| formula | symmetry | theory | mean atomic volume [Å^3/atom] | experiment |
|---|---|---|---|---|
| Sr2Al2Si3 | C2/m | r2SCAN meta-GGA | 24.5 | - |
| Mo2 O8 W1 | P$\bar{3}$m1 | r2SCAN+rVV10 | 15.1 | - |
| mercury(II) oxide | P3$_{2}$21 | DFT-LDA | 14.3 | HgO (Imm2): volume 16.13 Å³/atom (diffraction) |
| As2 Hf1 Mn2 | I4/mmm | PET-OMat-S (machine-learned potential) | 15.0 | - |